* CaWO4 (I4_1/amd): PET-OMAD-S (machine-learned potential) lowest Γ-point phonon frequency excluding acoustic modes (imaginary reported as negative) 65.43 cm-1, direction-averaged CLTE at 300 K 8.569 ×10⁻⁶ K⁻¹, Grüneisen constant γ at 300 K 0.923, Cp(300 K) 116.10 J/(mol K), S(298.15 K) 144.12 J/(mol K); vs expt.: CaWO4 (I41/a): heat capacity 27.9 cal/(mol K) (single crystal, 292 to 322 K, constant value given for the temperature range), standard entropy 126.4 J/(mol K) (298.15 K, evaluated compilation); CaWO4 (scheelite, I41/a): linear thermal expansion coefficient 14.1 10⁻⁶/K (polycrystal, 298 to 1123 K, dilatometry); CaWO4 (tetragonal, I41/a): Grüneisen parameter 1.248 (293 K, Hill average of measured adiabatic single-crystal elastic constants)
* SrPd2P2 (Fmmm): DFT (PBEsol) direction-averaged CLTE at 300 K 15.21 ×10⁻⁶ K⁻¹, Grüneisen constant γ at 300 K 2.361, Cp(300 K) 121.65 J/(mol K), S(298.15 K) 171.75 J/(mol K)
* Ta3ReTc2 (P-3m1): PBEsol, harmonic ratio of upper to lower edge frequency of the lowest phonon band gap (PBEsol, 1 if no gap) 1.05, E_ZPE from PBEsol phonons 32.3 meV atom⁻¹, phonon entropy at 298 K calculated with the PBEsol functional 187.2 J/(mol K)
* zircon-type LuPO4 (I41/amd): DFT (PBEsol) direction-averaged CLTE at 300 K 4.530 ×10⁻⁶ K⁻¹, CTE perpendicular to c at 300 K 4.163 ×10⁻⁶ K⁻¹, linear thermal expansivity along c at 300 K 5.265 ×10⁻⁶ K⁻¹, Grüneisen constant γ at 300 K 0.858, Cp(300 K) 100.98 J/(mol K), S(298.15 K) 99.42 J/(mol K); vs expt.: linear thermal expansion coefficient 6.2 10⁻⁶/K (zircon, 293 to 1273 K, dilatometer), linear thermal expansion coefficient 6 10⁻⁶/K (in the basal plane, 298 to 1273 K, high-temperature powder XRD), linear thermal expansion coefficient 7.25 10⁻⁶/K (zircon, along c, 298 to 1273 K, high-temperature XRD), heat capacity 99.72 J/(mol K) (298.15 K, fit to adiabatic and drop calorimetry), standard entropy 99.72 J/(mol K) (298.15 K, adiabatic calorimetry)
* rock-salt BaTe (Fm-3m): DFT (PBEsol) direction-averaged CLTE at 300 K 14.75 ×10⁻⁶ K⁻¹, Grüneisen constant γ at 300 K 1.454, Cp(300 K) 50.18 J/(mol K), S(298.15 K) 100.08 J/(mol K); vs expt.: standard entropy 99.6 J/(mol K) (298 K)
* BeWN2 (P6_3mc), element: Be: r2SCAN, harmonic, at constant volume constant-volume heat capacity at 298 K (r2SCAN, harmonic approximation) 62.8 J/(mol K)
* NaCl-type LaS: DFT (PBEsol) direction-averaged CLTE at 300 K 9.677 ×10⁻⁶ K⁻¹, Grüneisen constant γ at 300 K 1.638, Cp(300 K) 47.90 J/(mol K), S(298.15 K) 65.86 J/(mol K); vs expt.: linear thermal expansion coefficient 11.6 10⁻⁶/K (cubic), heat capacity 11.498 cal/(mol K) (298 K), standard entropy 73.2 J/(mol K) (cubic, 298 K)
* Nowotny–Juza LiZnN: PET-OMAD-S (machine-learned potential) direction-averaged CLTE at 300 K 13.65 ×10⁻⁶ K⁻¹, Grüneisen constant γ at 300 K 1.512, Cp(300 K) 58.41 J/(mol K), S(298.15 K) 53.52 J/(mol K)
* Ni3InAs (P-6m2): PBEsol, quasi-harmonic to first order, at constant pressure, with the electrons' part, if any molar heat capacity Cp at 300 K using the PBEsol functional 123.5 J/(mol K)
* LiPd2Si (Fm-3m): PBEsol, harmonic, at constant volume harmonic lattice specific heat at 298 K computed with the PBEsol functional 87.6 J/(mol K)
* ε-FeO(OH): a learned potential, quasi-harmonic to first order, at constant pressure, on a structure that the potential relaxed and DFT didn't Cp at 300 K (MLIP) 61.2 J/(mol K); vs expt.: FeO(OH) (goethite, Pnma): heat capacity 74.32 J/(mol K)
* MgZnTe2 (P-4m2): PET-OMAD-S (machine-learned potential) direction-averaged CLTE at 300 K 7.740 ×10⁻⁶ K⁻¹, Grüneisen constant γ at 300 K 0.739, Cp(300 K) 95.48 J/(mol K), S(298.15 K) 160.28 J/(mol K)
* Ru3Pd (Pm-3m): DFT (PBEsol) direction-averaged CLTE at 300 K 8.317 ×10⁻⁶ K⁻¹, Grüneisen constant γ at 300 K 2.599, Cp(300 K) 99.40 J/(mol K), S(298.15 K) 127.76 J/(mol K)
* delafossite CuAlO2 (R-3m), under an applied pressure of 4 GPa: DFT (PBEsol) S(298.15 K) 63.44 J/(mol K); vs expt.: CuAlO2 (R-3m) at ambient pressure: standard entropy 67 J/(mol K) (298 K)
* Mg4TlAg3 (Im-3m): DFT (PBEsol) direction-averaged CLTE at 300 K 24.12 ×10⁻⁶ K⁻¹, Grüneisen constant γ at 300 K 2.193, Cp(300 K) 201.36 J/(mol K), S(298.15 K) 327.12 J/(mol K)
* NdRuSi3 (I4mm): PBEsol, quasi-harmonic to first order, at constant pressure, with the electrons' part, if any molar heat capacity Cp at 300 K using the PBEsol functional 114.0 J/(mol K)
* Ti3NbC4 (Pm-3m): DFT (PBEsol) direction-averaged CLTE at 300 K 5.612 ×10⁻⁶ K⁻¹, Grüneisen constant γ at 300 K 1.661, Cp(300 K) 141.92 J/(mol K), S(298.15 K) 108.16 J/(mol K)
* Mg3ZnSe4 (I-42m): a learned potential, harmonic, on a structure that the potential relaxed and DFT didn't first phononic band gap edge ratio from a machine-learned interatomic potential (upper/lower, 1 when there is no gap) 1.08, zero-point energy from a machine-learned potential 34.6 meV atom⁻¹, S_vib (298 K, MLIP) 262.4 J/(mol K)
* Ti4C3N (Pm-3m): DFT (PBEsol) direction-averaged CLTE at 300 K 5.980 ×10⁻⁶ K⁻¹, Grüneisen constant γ at 300 K 1.688, Cp(300 K) 139.92 J/(mol K), S(298.15 K) 100.96 J/(mol K)
* argutite (GeO2), under an applied pressure of 4 GPa: PET-OMAD-S (machine-learned potential) S(298.15 K) 42.36 J/(mol K); vs expt.: GeO2 (tetragonal, P42/mnm) at ambient pressure: standard entropy 40 J/(mol K) (298 K)
* PrMgPb6 (Fm-3m), element: Mg: PBEsol, harmonic ratio of upper to lower edge frequency of the lowest phonon band gap (PBEsol, 1 if no gap) 1, E_ZPE from PBEsol phonons 12.1 meV atom⁻¹, phonon entropy at 298 K calculated with the PBEsol functional 452.8 J/(mol K), harmonic lattice specific heat at 298 K computed with the PBEsol functional 197.6 J/(mol K), mean vibration frequency ⟨ω⟩ of magnesium atoms with the PBEsol functional 102 cm-1, 1D u_rms (Mg, 298 K, PBEsol) 0.214 Å
* rock-salt HfC, under an applied pressure of 4 GPa: PET-OMAD-S (machine-learned potential) direction-averaged CLTE at 300 K 6.038 ×10⁻⁶ K⁻¹, Grüneisen constant γ at 300 K 1.711, Cp(300 K) 38.32 J/(mol K), S(298.15 K) 40.90 J/(mol K); vs expt.: HfC (B1, Fm-3m) at ambient pressure: heat capacity 37.4 J/(mol K); HfC (Fm-3m) at ambient pressure: linear thermal expansion coefficient 6.59 10⁻⁶/K (298 to 885 K); HfC (cubic, Fm-3m) at ambient pressure: standard entropy 39.5 J/(mol K) (298 K)
* Zn7Al (Fm-3m): PBEsol, quasi-harmonic to first order, at constant pressure molar heat capacity Cp at 300 K using the PBEsol functional 205.6 J/(mol K)
* rock-salt DyAs: PBEsol, quasi-harmonic to first order, at constant pressure molar heat capacity Cp at 300 K using the PBEsol functional 48.8 J/(mol K)
* CsMgBr3 (Pm-3m): PBEsol, harmonic, at constant volume harmonic lattice specific heat at 298 K computed with the PBEsol functional 121.5 J/(mol K)
* Hf4Al3 (P6/mmm): PBEsol, quasi-harmonic to first order, at constant pressure, with the electrons' part, if any molar heat capacity Cp at 300 K using the PBEsol functional 165.9 J/(mol K)
* Ba3SnO (P6_3/m), element: Ba: PBEsol, harmonic ratio of upper to lower edge frequency of the lowest phonon band gap (PBEsol, 1 if no gap) 1.16, E_ZPE from PBEsol phonons 20.0 meV atom⁻¹, phonon entropy at 298 K calculated with the PBEsol functional 234.0 J/(mol K), mean vibration frequency ⟨ω⟩ of barium atoms with the PBEsol functional 76 cm-1, barium mean force constant ⟨F⟩ calculated with PBEsol 55 N/m, 1D u_rms (Ba, 0 K, PBEsol) 0.0451 Å
* CaRhH3 (Pm-3m), element: Rh: r2SCAN, harmonic upper edge divided by lower edge of the lowest-frequency gap in the r2SCAN phonon spectrum (set to 1 without a gap) 2.51, ZPVE (r²SCAN) 117.1 meV atom⁻¹, lattice vibrational entropy (r2SCAN, T = 298 K) 72.5 J/(mol K), average vibrational frequency of Rh (r2SCAN) 149 cm-1, mean force constant of Rh (r2SCAN) 178 N/m, 1D u_rms(Rh) at 0 K (r2SCAN) 0.0356 Å
* BeS (Pm-3n): PBEsol, quasi-harmonic to first order, at constant pressure, with the electrons' part, if any molar heat capacity Cp at 300 K using the PBEsol functional 37.6 J/(mol K); vs expt.: BeS (F-43m): heat capacity 34 J/(mol K) (298 K)
* cubic Li2S: DFT (PBEsol) direction-averaged CLTE at 300 K 21.72 ×10⁻⁶ K⁻¹, Grüneisen constant γ at 300 K 1.213, Cp(300 K) 63.78 J/(mol K), S(298.15 K) 58.86 J/(mol K); vs expt.: standard entropy 60.7 J/(mol K) (cubic, 298 K)
* La4O4SeS (C2/m): DFT (PBEsol) direction-averaged CLTE at 300 K 9.391 ×10⁻⁶ K⁻¹, Grüneisen constant γ at 300 K 1.567, Cp(300 K) 225.1 J/(mol K), S(298.15 K) 277.0 J/(mol K)
* WAl5 (P6_322): PET-OMAD-S (machine-learned potential) lowest Γ-point phonon frequency excluding acoustic modes (imaginary reported as negative) 114.2 cm-1, direction-averaged CLTE at 300 K 11.18 ×10⁻⁶ K⁻¹, CTE perpendicular to c at 300 K 12.82 ×10⁻⁶ K⁻¹, linear thermal expansivity along c at 300 K 7.874 ×10⁻⁶ K⁻¹, Grüneisen constant γ at 300 K 1.944, Cp(300 K) 134.82 J/(mol K)